First-principles data

Ca2IrH5 (calcium iridium hydride) (space group I4mm, no. 107) was studied in r2SCAN, where its energy above hull equals 0.0 meV/atom, its cohesive energy equals 3.59 eV/atom, its density equals 4.90 g/cm³ and its formation energy with spin-orbit coupling equals -0.720 eV/atom. As measured, Ca2IrH5 (fluorite-type metal lattice, Fm-3m) has a density of 4.8 g/cm³.

Zr3Al2O (zirconium aluminum oxide) (space group P4_132, no. 213) was studied in r2SCAN, where its bulk modulus equals 144 GPa.

Within r2SCAN, TiFeCoGe (titanium iron cobalt germanide) (space group F-43m, no. 216) is found to have a volume of 12.2 Å³/atom.

Within r2SCAN, the complex formed by a tin-for-gallium substitution and a gallium vacancy defect (Sn_Ga–Vac_Ga) in InGaZnO4 (indium gallium zinc oxide) (space group P2/m, no. 10) (chemically ordered alloy) is found to have a metastable transition level above valence band (0/-1) of 0.35 eV and a metastable transition level above valence band (-1/-2) of 0.73 eV.

A sulfur-on-zinc antisite (S_Zn) in CdZnS2 (cadmium zinc sulfide) (space group P-4m2, no. 115) (Δμ at the growth limit of lowest defect ΔH_f) was studied in r2SCAN with HSE06 band edges, where its formation energy with Fermi level in mid gap equals 2.05 eV.

Within HSE06, NiGa2O4 (nickel gallium oxide) (space group Imma, no. 74) is found to have a theoretical band gap of 3.59 eV. Measurements on NiGa2O4 (alloy, Fd-3m) find a band gap of 3.8 eV (film, spectroscopic ellipsometry).

Within r2SCAN+rVV10, Ba6P2NF3 (space group C2/m) is found to have a hole mass (along b) of 2.5 m_e, a hole mass (at 17° from a) of 2.7 m_e and a hole mass (at 17° from the normal to the ab plane) of 29 m_e.

Ba10MgMn6O24F2 (space group P1) was studied in HSE06, where its theoretical least direct gap equals 2.72 eV.

CaPdCl6 (calcium palladium chloride) (space group P-31c, no. 163) was studied in r2SCAN+rVV10, where its quadrupole coupling size (Cl) equals 53.1 MHz and its highest NQR line (Cl) equals 26.7 MHz.

AgGeTaO5 (space group C2/c, no. 15) was studied in HSE06, where its theoretical band gap equals 3.96 eV.

Mn7FeO18N (space group P1, no. 1) was studied in r2SCAN+U, where its net magnetic moment equals 0.00 μB/atom.

The (10-11) surface of AgCu2Sn4 (space group R-3m) (7.4 Å film) was studied in HSE06, where its work function equals 4.20 eV.